Simulation summary

According to r²SCAN+rVV10, InGaAl3N5 (indium gallium aluminum nitride) [R3m] has an average electron effective mass of 0.26 m0.

According to DFT (r2SCAN), Cu4Ga3AlSe8 (copper gallium aluminum selenide) [P1] (remark: signs depend on the cell's orientation) has an electro-optic coefficient r52 of 1.61 pm/V, an electro-optic coefficient r22 of 0.12 pm/V, an electro-optic coefficient r12 of -0.12 pm/V, an electro-optic coefficient r61 of -0.12 pm/V, an electro-optic coefficient r33 of -0.11 pm/V and an electro-optic coefficient r42 of 0.09 pm/V.

At the DFT (r2SCAN) level, LuCuO2 (lutetium copper oxide) [R-3m] (remark: doubtful: two programs disagree under PBEsol) shows a hole effective mass (harmonic mean over directions) of 2.203 m0.

According to DFT (r2SCAN), Lu2AlSi2 (lutetium aluminum silicide) [Immm] has an average interband ε₂ between 800 and 2500 nm of 17.

At the DFT (r2SCAN) level, La3Cu2Si4 (lanthanum copper silicide) [C2/m] shows a real part of the dielectric constant at a wavelength of 633 nm of 2.2 and an imaginary relative permittivity (2nk) at 633 nm of 19.

At the DFT (r2SCAN) level, AgZn3AlTeS4 [P1] shows a density of 4.45 g/cc, a formation energy ΔE_cp relative to the most competing phases of 59 meV per atom and a cohesive energy E_c of 3.31 eV/atom.

According to DFT (r2SCAN), intermetallic Ir3Zn7 [C2/m] has a lightness (L*) of 76, a CIE a* of 2, a CIELAB b* of 8 and a CIELAB chroma of 8.

At the DFT (r2SCAN) level, MgNiP (magnesium nickel phosphide) [P-6m2] shows a ρλ figure of merit for basal-plane transport of 8.696 10⁻¹⁶ Ω m² and a ρλ along the c-axis of 13.75 10⁻¹⁶ Ω m².

According to HSE06+D3, tolbachite (copper(II) chloride) has a volume per atom of 21.1 Å^3/atom. In the lab, it shows a volume of 21.92 Å³/atom (diffraction).

At the r²SCAN shifted to the HSE06 gap level, Ca(HSeO3)2·H2O [P-1] shows a long-wavelength refractive index of 1.72, a high-frequency dielectric constant of 2.96, an optical constant n at 589 nm of 1.74, a birefringence in the long-wavelength limit of 0.073, a birefringence (λ = 589 nm) of 0.078 and a V_d of 44.

At the DFT (r2SCAN) level, intermetallic Mg2Pd3Au3 [Pmm2] (1/1 SL) shows an electronic DOS in a window of about ±0.4 eV centered on the Fermi energy of 0.331 states/eV per atom.

At the DFT (r2SCAN) level, Ba2ScO4 (barium scandium oxide) [I4/mmm] shows a net spin moment of 0.14 μB per atom.

At the PET-OMAD-S (machine-learned potential) level, Ga4NP2As [P3m1] (P3m1 ordering, 30% unlike pairs) shows a ΔE relative to the P3m1 ordered structure (20% unlike pairs) of -3.177 meV per atom.

According to DFT (r2SCAN), V2Cr2C3 (vanadium chromium carbide) [C2/m] has a pressure dependence ∂ν_i/∂P of the highest-frequency vibration of 5.1 cm-1/GPa, a Grüneisen parameter of the highest-frequency mode of 1.37, a minimum of −∂ln ω_i/∂ln V over modes with ω_i ≥ 50 cm-1 of 0.42 and a bulk modulus B of 197 GPa.

According to r²SCAN+rVV10, Sr2SnGeN [P21/m] has a calculated band gap including spin-orbit coupling of 0.00 eV.

According to HSE06 + spin-orbit coupling, holes in Ba2Bi2S5 [C2/m] has a max. power factor/τ (T = 300 K) of 26 ×10¹⁰ W/(m K² s), a max. power factor/τ (T = 600 K) of 62 ×10¹⁰ W/(m K² s) and a max. power factor/τ (T = 900 K) of 89 ×10¹⁰ W/(m K² s).

At the DFT (r2SCAN) level, an ErZnAsO(101) slab [P4/nmm] (terminated by As over ZnO) shows a surface energy of 0.99 J m⁻².

According to r²SCAN+rVV10, AgZn2GaTe4 (silver zinc gallium telluride) [I-42m] has a shear modulus μ of 21.2 GPa, an E of 55.9 GPa, a Poisson ratio of 0.32, a density of 5.84 g/cc, a bulk modulus of elasticity of 51.0 GPa and a Ranganathan–Ostoja-Starzewski anisotropy index of 0.75.

At the hybrid DFT (HSE06) level, the random-alloy phase of VxSn1−xO2 (x = 0.125) [Cmmm] (remark: The cell didn't keep the structure that is given, since the atoms of one kind of site moved 0.13 Å together, so its values are those of a distorted form) shows a calculated bandgap energy of 2.80 eV.

According to DFT (r2SCAN), Ba7Pt(BO3)6 [R-3] (T = 300 K) has a cubic-to-harmonic force ratio in percent at classical thermal displacements of 14, a Γ_4ph as a percentage of Γ_total for heat-carrying phonons of 12 and a coherences' conductivity κ_C as a percentage of total lattice thermal conductivity of 20.

At the DFT (r2SCAN) level, a (111)-oriented surface of SrRhGe3 (strontium rhodium germanide) [Cmmm] shows a surface energy of 0.87 J m⁻².

According to DFT (r2SCAN), intermetallic Sr3Pt2Sn4 [C2/m] has a Sr-4d N(E_F) per eV per Sr atom of 0.42, a Pt-5d N(E_F) per eV per Pt atom of 0.27, a Sn-5s N(E_F) per eV per Sn atom of 0.037 and a Sn-5p N(E_F) per eV per Sn atom of 0.43.

According to hybrid DFT (HSE06), Ge5Te4Se [I4/mmm] has a calculated direct band gap of 0.36 eV and a calculated band gap including spin-orbit coupling of 0.21 eV.

At the DFT (r2SCAN) level, BaFe2As2 (Ba122) [I4/mmm] shows a Ba-5d N(E_F) per eV per Ba atom of 0.062, a Fe-3d N(E_F) per eV per Fe atom of 0.12, an As-4s N(E_F) per eV per As atom of 0.005 and an As-4p N(E_F) per eV per As atom of 0.041.